Simulation summary

r2SCAN meta-GGA run on Sc0.375Y0.625VO4 (I41/amd), random substitutional alloy finished: volume = 12.7 Å³ per atom
r²SCAN+U run on monoclinic NaTlPu2Cl8 (P2/m) finished: volume = 31.9 Å³ per atom
DFT (PBEsol) run on Ti2Ta3WC3 (P3m1) finished: volume = 13.0 Å³ per atom
DFT (PBEsol) run on MgCd2HgS4 (I-42m), +1.6% uniaxial strain along [100] finished: volume = 24.4 Å³ per atom
r2SCAN meta-GGA run on hawleyite (cadmium monosulfide), uniaxial strain ∥ [110]: -2% finished: volume = 25.3 Å³ per atom [observed: unstrained CdS (F-43m): volume = 24.81 Å³/atom (diffraction)]
r2SCAN meta-GGA run on monoclinic LiNb10O18 (P21/c) finished: volume = 12.3 Å³ per atom
r2SCAN meta-GGA run on trigonal NbSi2C3 (P3m1), at 9 gigapascals finished: volume = 11.1 Å³ per atom
r²SCAN+rVV10 run on tetragonal PbY5Te4 (I4/m) finished: volume = 29.4 Å³ per atom
r2SCAN meta-GGA run on monoclinic Sr2ScF7 (P21/c) finished: volume = 13.6 Å³ per atom
PET-OMat-S (machine-learned potential) run on orthorhombic FePd2S2 (Ibam) finished: volume = 14.5 Å³ per atom
DFT (PBEsol) run on monoclinic CaTiGe2O7 (C2) finished: volume = 12.4 Å³ per atom
r2SCAN meta-GGA run on orthorhombic SrNi2Si2 (Cmcm) finished: volume = 18.0 Å³ per atom